Calculated properties

We ran r²SCAN on SrCuF4 [I4_1/a, No. 88] and found that its calculated smallest valence-to-conduction band separation at the same k-point is 2.14 eV.
We ran r2SCANh on bismuth telluride chloride [P6_3mc, No. 186] (using the r2SCAN-rVV10 relaxed structure) and found that its calculated smallest valence-to-conduction band separation at the same k-point is 1.98 eV. Experiment gives BiTeCl (P63mc) a band gap of 0.7 eV (polar hexagonal layered, optical spectroscopy).
We ran r2SCAN+U on BaMgWF7 [P21/c] and found that its calculated smallest valence-to-conduction band separation at the same k-point is 4.23 eV and its calculated SOC-corrected band gap is 4.11 eV.
We ran GW (G0W0@r2SCAN) on MgBeO2 [Pna21] and found that its calculated smallest valence-to-conduction band separation at the same k-point is 8.09 eV, its renormalisation factor Z at the valence-band maximum is 0.81 and its quasiparticle residue at the bottom of the conduction band is 0.86.
We ran r²SCAN on KBaPdF6 [Cm, No. 8] and found that its calculated smallest valence-to-conduction band separation at the same k-point is 1.17 eV.
When HoBi2O4I [P4/mmm, No. 123] is calculated with HSE (remark: 4f levels left out), the calculated smallest valence-to-conduction band separation at the same k-point is 2.70 eV.
When cubic CaZrF6 [Fm-3m] is calculated with HSE, the calculated smallest valence-to-conduction band separation at the same k-point is 9.26 eV and the calculated SOC-corrected band gap is 9.22 eV.
We ran HSE on RbHg2F5 [Cmcm, No. 63] and found that its calculated smallest valence-to-conduction band separation at the same k-point is 3.20 eV, its calculated SOC-corrected band gap is 2.97 eV and its calculated minimum direct band gap with spin-orbit coupling is 3.10 eV.
When RbNa3S2 [C2/m, No. 12] is calculated with HSE, the calculated smallest valence-to-conduction band separation at the same k-point is 2.89 eV and the calculated SOC-corrected band gap is 2.89 eV.
We ran HSE on iridarsenite (iridium diarsenide) [P2_1/c, No. 14] and found that its calculated smallest valence-to-conduction band separation at the same k-point is 1.63 eV, its crystal density is 10.90 g/cm3 and its energy above the convex hull of competing phases is -135 meV/atom. In the lab, it shows a density of 10.92 g/cm³ (iridarsenite).
We ran HSE on α-manganese(II) telluride [P6_3/mmc, No. 194] and found that its calculated smallest valence-to-conduction band separation at the same k-point is 2.15 eV. Experiment gives MnTe (P63/mmc) a smallest direct gap of 1.3 eV (NiAs type, approximate).
When Cs2Te2O5 [Pbca, No. 61] is calculated with HSE, the calculated smallest valence-to-conduction band separation at the same k-point is 3.83 eV, the calculated SOC-corrected band gap is 3.63 eV and the calculated minimum direct band gap with spin-orbit coupling is 3.63 eV.
When C6H4KN3O3S [P2_12_12_1, No. 19] is calculated with HSE, the calculated smallest valence-to-conduction band separation at the same k-point is 4.54 eV and the calculated SOC-corrected band gap is 4.42 eV.
When Zn2SnGeN4 [I-42m] is calculated with HSE, the calculated smallest valence-to-conduction band separation at the same k-point is 1.78 eV.
We ran HSE on PbC4NH5S2 [P-1] and found that its calculated smallest valence-to-conduction band separation at the same k-point is 3.15 eV, its calculated SOC-corrected band gap is 2.65 eV and its calculated minimum direct band gap with spin-orbit coupling is 2.80 eV.
When CdBeS2 [I-42d] is calculated with HSE, the calculated smallest valence-to-conduction band separation at the same k-point is 3.52 eV and the calculated SOC-corrected band gap is 3.51 eV.